Simulation summary

According to r²SCAN with HSE06 band edges, Pb on Bi's site in Bi2O3 (P-421c) (in the growth that favours it most) has a defect formation enthalpy with the Fermi energy at midgap of 0.80 eV.

At the r²SCAN+rVV10 level, AsBaFrSe₄ (P2₁/m, No. 11) shows a 5p-projected electron count per Ba site in the occupied bands of 6.0, a barycentre of the filled part of the Ba 5p band referenced to the valence band edge Ev of -12.29 eV, a 4s-projected electron count per As site in the occupied bands of 1.5, a barycentre of the filled part of the As 4s band referenced to the valence band edge Ev of -12.44 eV, a 4p-projected electron count per As site in the occupied bands of 2.9 and a 4p-projected electron count per Se site in the occupied bands of 4.8.

At the r²SCAN+U shifted to the HSE06 gap level, CrMn₂O₂₄P₆V₃ (P1, No. 1) shows a computed onset–gap separation (E_onset − E_gap) of 0.01 eV, a 589 nm absorption coefficient due to k-conserving transitions of 1.2 per μm and a photovoltaic efficiency limit of a 0.5 μm film from direct optical transitions of 17.4 %.

According to PBE0, a vacancy of Si next to interstitial O in β-Si3N4 (P63/m) (remark: the host may rearrange around v_Si–O_i(-6); v_Si–O_i(-6) may not be converged; v_Si–O_i can rearrange into a lower defect; v_Si(-4) may not be converged; v_Si can rearrange into a lower defect; the host may rearrange around O_i(-2)) has a binding energy Eb (V_Si⁴⁻ + Oᵢ²⁻ → (V_Si-Oᵢ)⁶⁻, > 0 is attractive) of -1.89 eV.

According to GGA-PBEsol, AlAs₂Ga₂InN₂ (Pm, No. 6) has a lowest ω_opt(Γ) (< 0 if imaginary) of 47.09 1/cm.

At the r²SCAN level, Cu₄MgY₅ (P4/mmm, No. 123) shows an ε2^inter(3 eV) of 6.2 and an ε2^inter(5 eV) of 7.1.

According to r²SCAN+rVV10, Sr2CuZn (R3m) has a 3d-projected electron count per Cu site in the occupied bands of 9.9, a band center ε_3d − EF of occupied Cu states of -3.08 eV, a 3d-projected electron count per Zn site in the occupied bands of 10 and a band center ε_3d − EF of occupied Zn states of -7.43 eV.

According to HSE06 with spin–orbit coupling, free carriers (electrons) in Ga₂N₄Sr₃ (Pnna, No. 52) has a Seebeck coefficient at 600 K and a carrier concentration of 1e+18 cm⁻³ of -418 μV/K, a Seebeck coefficient at 600 K and a carrier concentration of 1e+19 cm⁻³ of -226 μV/K and a Seebeck coefficient at 600 K and a carrier concentration of 1e+20 cm⁻³ of -77 μV/K.

At the r²SCAN with HSE06 band edges level, TiAl/InGaAs₂ (110) (remark: this method failed a lab check: a barrier's change between two contacts on one III–V crystal; this method failed a lab check: a barrier's change between two nitrides or other such compounds on Si or Ge) shows a Schottky barrier Φn of -0.101 eV and a Schottky barrier Φp of 0.620 eV.

At the HSE level, Ba15V32Sb2O83(SeO3)15 (Pm) shows a bandgap calculated with spin–orbit coupling (SOC) of 1.87 eV.

At the r²SCAN level, CaMgO₆Ti₂ (R3, No. 146) shows an in-plane (ab) electron effective mass of 4.3 mₑ and an electron effective mass along [001] of 16 mₑ.

At the r²SCAN level, CuKO (I4/mmm, No. 139) (at 300 kelvin) shows a lattice thermal conductivity of 2.8 W/(m·K), a κ_lat without phonon-isotope scattering of 2.8 W/(m·K), a lattice thermal conductivity including grain-boundary scattering (100 nm grains) of 2.1 W/(m·K), a lattice thermal diffusivity of 1.5 mm²/s, a volumetric heat capacity at constant volume of 1.84 MJ/(m³ K) and a Cv-weighted anharmonic phonon linewidth as % of frequency of 2.3.

According to r²SCAN+rVV10, MnNbS₈Tl₆ (P4̄3m, No. 215) has a closest Mn–S contact distance of 2.11 Å, a closest Nb–S contact distance of 2.28 Å and a closest Tl–S contact distance of 3.09 Å.

Experiment gives PbZrO3 (Pbam) a volume of 14.27 Å³/atom (100 K, diffraction). According to r²SCAN, PbZrO₃ (lead zirconate) (I4/mcm, No. 140) has a volume of 14.1 Å³/atom.

According to r²SCAN, AlCa₂Rh₄Si₃ (P4̄m2, No. 115) has an elastic constant C11 of 199 GPa, an elastic constant C12 of 99.6 GPa, an elastic constant C13 of 116 GPa, an elastic constant C33 of 181 GPa, an elastic constant C44 of 50.7 GPa and an elastic constant C66 of 71.3 GPa.

At the r²SCAN level, LaAuSn2 (Immm) shows an ε2^inter(3 eV) of 17 and an ε2^inter(5 eV) of 6.4.